First-principles data

At the r²SCAN+rVV10 level, HgRaSe2 (Amm2) shows a net spin moment of 0.00 Bohr magnetons per atom.
At the PBEsol level, GaFe3F12 (R-3c) shows a density of 3.77 g/cm³.
According to PBEsol, WC-type NbN (P-6m2) (at 4.5 GPa) has a DOS near EF (about ±0.2 eV) of 0.119 states/eV per atom, a direction-averaged ωp of 1.710 eV, an unscreened plasma energy in the basal plane of 1.825 eV, a bulk resistivity × MFP, directional mean of 54.75 10⁻¹⁶ Ω m², a basal-plane ρλ of 49.06 10⁻¹⁶ Ω m² and an out-of-plane (c-axis) ρλ product of 71.28 10⁻¹⁶ Ω m². Experimentally, NbN (Fm-3m) has a plasma energy of 8.89 eV (film, Drude-Lorentz fit to a published dielectric function) and a plasma energy of 10.6 eV (film, ellipsometry).
According to r²SCAN+rVV10, harmonic, Li7AsSe2 (I4/mmm) has a min. optical phonon freq. at Γ (DFT-r2SCAN, neg. if imag.) of 98 cm-1, a max. phonon frequency at q = 0 (r2SCAN, without NAC) of 452 cm-1, a min. cell-doubling phonon freq. (r2SCAN, imaginary as negative) of 57 cm-1, a largest-magnitude imaginary frequency in the r2SCAN phonon spectrum (shown as negative, 0 if none) of 0 cm-1, a highest r2SCAN phonon frequency of 506 cm-1 and a mean phonon wavenumber at the r²SCAN level of 259 cm-1.
At the HSE06 level, MgNaF3 (I4/mcm) shows a theoretical smallest valence-to-conduction band separation at the same k-point of 8.86 eV.
At the PET-OMAD-S (machine-learned potential) level, AlGaSb2 (R-3m) (remark: without LO-TO splitting) shows a highest optical phonon frequency at Γ of 208 cm-1.
According to r2SCAN, InLi2Sb (Fm-3m) has a density of 4.95 g/cm³, an energy above the lowest-energy combination of other phases of 95 meV atom⁻¹, a cohesive energy (E_coh) of 2.47 eV/atom and a N(EF) of 0.02 per eV per atom.
According to PBE, Os2Np (Fd-3m) has a density of 19.17 g/cm³, an energy above the lowest-energy combination of other phases of 33 meV atom⁻¹, a cohesive energy (E_coh) of 7.30 eV/atom and a N(EF) of 0.80 per eV per atom.
According to LDA, wurtzite GaN ([0001] axis strained uniaxially by -2%) has a theoretical lowest direct band-gap energy E_dir of 2.224 eV. When unstrained GaN (wurtzite, P63mc) is measured, the band gap is 3.44 eV (300 K).
According to r²SCAN+rVV10, monoclinic ZrO2 (P21/c) has a density of 5.84 g/cm³, an energy above the lowest-energy combination of other phases of -375 meV atom⁻¹ and a cohesive energy (E_coh) of 7.69 eV/atom. In experiments on ZrO2 (P21/c), the density is 5.65 g/cm³ (monoclinic) and the cohesive energy is 7.59 eV per atom (atomization enthalpy at 298 K, from measured heats, thermochemical cycle).
At the r2SCAN level, GaRuTcW (F-43m) shows an energy above the lowest-energy combination of other phases of -34 meV atom⁻¹ and a N(EF) of 0.15 per eV per atom.
At the HSE06 level, ZnSO4 (F-43m) shows a theoretical band-gap energy of 6.50 eV.
According to r2SCAN, chalcopyrite AlAgS2 has a high-frequency dielectric constant ε∞ (r2SCAN) of 5.26.
At the HSE06 level, LaOBr (P4/nmm) shows a theoretical band-gap energy of 5.18 eV. Experiment gives it an optical gap of 5.35 eV (powder, diffuse reflectance edge).
According to PBE, UMg2Au2 (I4/mmm) has a volume per atom of 22.0 Å³/atom.
According to r2SCAN, Co3CrO4(OH)4 (P212121) has a density of 5.36 g/cm³, an energy above the lowest-energy combination of other phases of 54 meV atom⁻¹ and a cohesive energy (E_coh) of 4.47 eV/atom.
At the PBEsol level, In2PAs (P-4m2) shows an E_f of -0.20 eV/atom.
At the r2SCAN level, α-WB (I41/amd) (+0.8% biaxial strain in the (001) plane) shows a theoretical band-gap energy of 0.00 eV. Experimentally, unstrained WB (I41/amd) has a band gap of 0 eV (a metal, no gap).
According to r²SCAN+rVV10, vacancy-ordered double perovskite Cs2TeI6 has a density of 4.81 g/cm³, an energy above the lowest-energy combination of other phases of -81 meV atom⁻¹ and a cohesive energy (E_coh) of 2.37 eV/atom. In the lab, it shows a density of 4.7 g/cm³ (cubic).
According to r2SCAN, CuSrNa2F7 (Cmmm) has a volume per atom of 13.5 Å³/atom.
At the HSE06 level, Re2MoSe4 (P-1) shows a theoretical smallest valence-to-conduction band separation at the same k-point of 1.89 eV.
According to r²SCAN+rVV10, CaBr2 (R-3m) has a theoretical monolayer Eg,dir − Eg of 0.35 eV, an IP of the freestanding monolayer of 7.98 eV, a vacuum potential step across an isolated monolayer of 0.00 eV, a theoretical Eg(monolayer) − Eg(bulk) of 0.63 eV and a total magnetic moment per area of an isolated single layer of 0 μB per nm².
According to PBEsol, Pd2LiNa (P-6m2) has a room-temperature resistivity of 4.1 micro-ohm cm.
At the r²SCAN+rVV10 level, EuClF (P4/nmm) (remark: the magnetic order is undecided) shows a site magnetic moment (max.) of 6.76 μB, a saturation magnetisation μ_0M_s of 1.43 T and an energy advantage of parallel spin alignment over the best alternative arrangement of 0.0 meV per magnetic atom.